TiAg2Cl6 in R-3 by r2SCAN+D3(BJ) -> reciprocal of the direction-averaged inverse hole effective mass 1.978 m₀, arithmetic mean of the Voigt and Reuss shear moduli 8.51 GPa, E_VRH 23.11 GPa, single-crystal elastic constant C11 38.81 GPa, single-crystal elastic constant C12 25.37 GPa
CuSe2Cl in P21/c, free-standing 2D crystal, 3 layers by r2SCAN+D3(BJ) -> reciprocal of the direction-averaged inverse hole effective mass 0.884 m₀
BeZn3Cd2S4Se2 in P1 by HSE06 -> reciprocal of the direction-averaged inverse hole effective mass 0.435 m₀, arithmetic mean of the Voigt and Reuss shear moduli 29.33 GPa, E_VRH 76.93 GPa, highest zone-center phonon frequency of the computed cell 504.4 1/cm, mixing energy relative to Be2CdS2Se and Zn2CdS2Se in the Cmc21 structure 6.698 meV per atom, Poisson's ratio ν_H in the Hill approximation 0.312
ScInGaAlAs4 in Pm, at 1 GPa by r2SCAN -> reciprocal of the direction-averaged inverse hole effective mass 0.190 m₀
Bi2Cs2O5 in P1 by r2SCAN (remark: doubtful: this method may have relaxed the cell to another structure than the given one) -> reciprocal of the direction-averaged inverse hole effective mass 5.338 m₀
Cd5BeS5Se in Cm by GLLB-SC -> reciprocal of the direction-averaged inverse hole effective mass 0.525 m₀
LiNa2SbSe4 in I-4 by WC -> reciprocal of the direction-averaged inverse hole effective mass 0.945 m₀
ordered Hf0.5Ti0.5S2 in P-3m1 by r2SCAN+D3(BJ) (remark: doubtful) -> reciprocal of the direction-averaged inverse hole effective mass 2.390 m₀
In2Al3P4Sb in P1 by v2-sregTM -> reciprocal of the direction-averaged inverse hole effective mass 0.286 m₀
PbScO2Cl in I4mm by MVS (remark: doubtful) -> reciprocal of the direction-averaged inverse hole effective mass 2.200 m₀
ZrP2O6F2 in P-3m1 by vdW-DF-cx (remark: doubtful) -> reciprocal of the direction-averaged inverse hole effective mass 2.041 m₀
Zn3BeS2Se2 in R3m by r2SCAN -> reciprocal of the direction-averaged inverse hole effective mass 0.409 m₀
ZnAg2SiSe4 in Pmn21 by mBEEF -> reciprocal of the direction-averaged inverse hole effective mass 0.628 m₀
ordered MgBr0.5I1.5 in Pm by r2SCAN+rVV10 -> reciprocal of the direction-averaged inverse hole effective mass 0.707 m₀
MoNb2O8 in P1 by r2SCAN -> reciprocal of the direction-averaged inverse hole effective mass 2.026 m₀
Pb3BeS4 in I-42m by vdW-DF2 -> reciprocal of the direction-averaged inverse hole effective mass 0.547 m₀
La4SeS3O4 in Cm, at 2 GPa by r2SCAN (remark: doubtful) -> reciprocal of the direction-averaged inverse hole effective mass 0.848 m₀
Rb5H4Cl in Immm by SOGGA (remark: doubtful) -> reciprocal of the direction-averaged inverse hole effective mass 1.448 m₀
AuAgRb2H6 in I4/mmm by PBEsol -> reciprocal of the direction-averaged inverse hole effective mass 0.292 m₀
Bi2LaLi2K in P-3m1 by PBEsol -> reciprocal of the direction-averaged inverse hole effective mass 0.441 m₀, arithmetic mean of the Voigt and Reuss shear moduli 19.50 GPa, E_VRH 45.46 GPa, single-crystal elastic constant C11 65.27 GPa, single-crystal elastic constant C12 4.32 GPa
NaK2N9 in C2/m by vdW-DF3-opt2 -> reciprocal of the direction-averaged inverse hole effective mass 2.366 m₀
Ta2YLaO8 in C2, -1% biaxial strain in the (001) plane by r2SCAN (remark: doubtful) -> reciprocal of the direction-averaged inverse hole effective mass 2.067 m₀
SiGe5N8 in Pm, +3.6% shear strain between [001] and [010] by r2SCAN (remark: doubtful: two programs disagree under PBEsol) -> reciprocal of the direction-averaged inverse hole effective mass 6.915 m₀
C5FeO5 in C2/c by HISS (remark: doubtful) -> reciprocal of the direction-averaged inverse hole effective mass 6.629 m₀
Ag2LiGaF6 in Fm-3m by r2SCAN (remark: doubtful) -> reciprocal of the direction-averaged inverse hole effective mass 2.773 m₀
CClN in I4mm, at 1.5 GPa by rVV10 -> reciprocal of the direction-averaged inverse hole effective mass 1.323 m₀, single-crystal elastic constant C11 15.80 GPa, single-crystal elastic constant C12 21.11 GPa, single-crystal elastic constant C13 5.61 GPa, single-crystal elastic constant C33 96.05 GPa
Sn2SrRb2Se4 in C2/m by HISS (remark: doubtful) -> reciprocal of the direction-averaged inverse hole effective mass 0.581 m₀
SnCaAs2O8 in C2/m by SCAN (remark: doubtful) -> reciprocal of the direction-averaged inverse hole effective mass 2.123 m₀
orthorhombic GeS in Pnma, +5.4% shear strain between [100] and [010] by LDA -> reciprocal of the direction-averaged inverse hole effective mass 1.066 m₀; vs experiment: unstrained GeS (orthorhombic layered, Pnma): hole mass 2.44 m_e (along c, 77 K, ARPES)
ordered WSe1.25Te0.75 in Cm, +2.4% uniaxial strain along [010] by r2SCAN+D3(BJ) -> reciprocal of the direction-averaged inverse hole effective mass 0.915 m₀, E_strain 6.154 meV per atom, σ_uniaxial (tensile > 0) 3.607 GPa
PtSn2S6 in R-3 by LDA -> reciprocal of the direction-averaged inverse hole effective mass 0.725 m₀
HgZn4MgSe4Te2 in Cm by PBEsol -> reciprocal of the direction-averaged inverse hole effective mass 0.194 m₀, arithmetic mean of the Voigt and Reuss shear moduli 21.04 GPa, E_VRH 55.83 GPa, highest zone-center phonon frequency of the computed cell 254.6 1/cm, mixing energy relative to MgZn5Se4Te2 and MgHg5Se4Te2 in the P31m structure 4.819 meV per atom, Poisson's ratio ν_H in the Hill approximation 0.327